Computed values

crystal	symmetry	system	observed	functional	result
rock-salt PbSe	Fm-3m	-	-	r²SCAN+rVV10	spontaneous polarisation 0.0 μC/cm²
Al2Ga5Zn4	Immm	-	-	DFT-r2SCAN	electrons per atom (filled shells, Zn 3d) 10; band centre from the Fermi level (filled shells, Zn 3d) -7.85 eV; electrons per atom (filled shells, Ga 4s) 1.2; band centre from the Fermi level (filled shells, Ga 4s) -6.21 eV; electrons per atom (filled shells, Ga 4p) 2.4; band centre from the Fermi level (filled shells, Ga 4p) -4.10 eV
BaCa2Bi2	P-3m1	-	-	r²SCAN+rVV10	mean phonon frequency (Ba) 72 cm-1; mean phonon frequency (Ca) 158 cm-1; mean phonon frequency (Bi) 67 cm-1
BeCd3Se3Te	R3m	-	-	DFT-r2SCAN	mean electron mass 0.14 electron masses
S2SbScTe	Cm	-	-	HSE06+D3(BJ)	hole mass (harmonic mean over directions) 0.370 m_e
film of Ru(10-10) [P6_3/mmc] on PbClF(001) [P4/nmm]	-	-	-	r²SCAN+rVV10	shortest distance across 2.40 Å; interface dipole 0.292 eV
AgHgPS4	Pc	-	-	DFT-r2SCAN	elastic constant (C46) -0.1 GPa
NZn2	P-3m1	-	-	DFT-r2SCAN	density 6.37 g/cm³; energy above competing phases 53 meV/atom; cohesive energy 2.55 eV/atom; states at Fermi level 0.06 per eV per atom
KPtO2	Cmcm	-	-	DFT-HSE06	calculated band gap 1.66 eV
MgNa6S4	P6_3mc	sodium antisite on the magnesium site (Na_{Mg}), defect formation energy minimized over growth conditions	-	r²SCAN with HSE06 band edges	formation energy with Fermi level at valence band top (charge +1) 0.88 eV; formation energy with Fermi level at valence band top (charge 0) 1.23 eV; formation energy with Fermi level at valence band top (charge -1) 2.36 eV
Sb2SrZn	P4/nmm	-	Sb2SrZn (Pnma): volume = 28.08 Å³/atom (diffraction)	r²SCAN+rVV10	volume 27.4 Å³ per atom
AuNbPd	Pnma	-	-	DFT-r2SCAN	volume 16.3 Å³ per atom